Calculated properties

According to r2SCAN+U, Li6CrCl8 [No. 139] has a calculated band gap of 1.23 eV.
At the r2SCAN level, Ti3Co3RuAl [No. 20] (shear strain of +2.25% between the [100] and [010] directions) shows a calculated band gap of 0.00 eV.
According to HSE06, ordered Mg0.25Zn0.75Se [No. 121] has a calculated band gap of 2.74 eV.
According to HSE06+D3(BJ), C14H10Cl4FeO2S7 [No. 2] (4 GPa) has a calculated band gap of 0.60 eV.
At the r2SCAN+rVV10 level, BaBi5 [No. 65] shows a calculated band gap of 0.00 eV.
According to r2SCAN0, wolframite-type scandium niobate [No. 13] has a calculated band gap of 6.24 eV. When it is measured, the band gap is 4.8 eV (monoclinic wolframite-type, powder, UV-vis diffuse reflectance).
At the HSE06 level, Ca2GeS4 [No. 11] shows a calculated band gap of 3.31 eV.
At the HSE12 level, CClF3 (R-13) [No. 36] (2 GPa) shows a calculated band gap of 9.31 eV.
At the r2SCAN level, MgFe4Al [No. 216] shows a calculated band gap of 0.00 eV.
According to B3PW91, cassiterite (stannic oxide) has a calculated band gap of 3.11 eV. In experiments on it, the band gap is 3.7 eV (rutile).
At the CAM-B3LYP level, SnBrI3 [No. 4] (1 GPa) shows a calculated band gap of 4.80 eV.
At the HSE06+D3(BJ) level, HfTi3S8 [R-3m] shows a calculated band gap of 0.78 eV.
At the r2SCAN-L level, ZrNbSiC [No. 186] (constrained to the ZrNbAlC lattice) shows a calculated band gap of 0.00 eV.
According to HSE06, a random alloy of V1.5Mn0.5O5 [Pmmn] has a calculated band gap of 2.36 eV.
According to QSGW, YNbO4 (yttrium niobate) [No. 65] has a calculated band gap of 4.98 eV. In experiments on YNbO4 (C2/c), the band gap is 4.1 eV (powder, absorption edge and luminescence excitation).
At the r2SCAN level, a (001) slab of HfTa4C5 (tetratantalum hafnium pentacarbide) [No. 139] (11.2 Å thick) shows a calculated band gap of 0.00 eV.
At the HSE06 level, CuMg2GaS4 [I-42m] shows a calculated band gap of 2.97 eV.
At the PBEsol+D3(BJ) level, a sheet of GaTeSiAs shows a calculated band gap of 1.11 eV.
At the r2SCAN+U level, Fe2OF3 [No. 74] shows a calculated band gap of 0.66 eV.
At the HSE06 level, Sr2IrBiO6 [No. 2] (constrained to the Ba2IrBiO6 lattice) (remark: doubtful) shows a calculated band gap of 0.92 eV.
According to HSE06, Tl2ZrI5Cl [No. 107] has a calculated band gap of 2.13 eV.
At the r2SCANh level, ordered HgGeAs0.5P1.5 [No. 5] shows a calculated band gap of 0.59 eV.
According to HSE06, CaMnGeO5 [No. 15] has a calculated band gap of 3.10 eV.
At the HSE06 level, CaMn2N2 [No. 164] shows a calculated band gap of 1.37 eV.
At the HSE06 level, VOF3 (vanadyl trifluoride) [No. 14] shows a calculated band gap of 5.35 eV.
According to HSE06, Al9Si2O16(BO3) [Cm] has a calculated band gap of 6.80 eV.
According to HSE12, ZrSn2PtSe8 [P2/m] (at 1 GPa) has a calculated band gap of 1.03 eV.
According to HSE06, Mn(HF2)F3 [No. 15] has a calculated band gap of 3.15 eV.
According to evGW0@r2SCAN, Na2CdOTe [No. 123] has a calculated band gap of 0.53 eV.
According to HSE06, Co4Rh [No. 87] (under biaxial strain of +1% in the (001) plane) has a calculated band gap of 0.00 eV.
At the PBEsol+D3 level, wurtzite AlAs [P63mc] (+2% uniaxial strain along [0001], other dimensions held) shows a calculated band gap of 1.60 eV. Measurements on unstrained AlAs (zincblende, F-43m) find a band gap of 2.15 eV (300 K, indirect).
At the PBEsol level, MnBeGeSiAs4 [No. 82] shows a calculated band gap of 0.00 eV.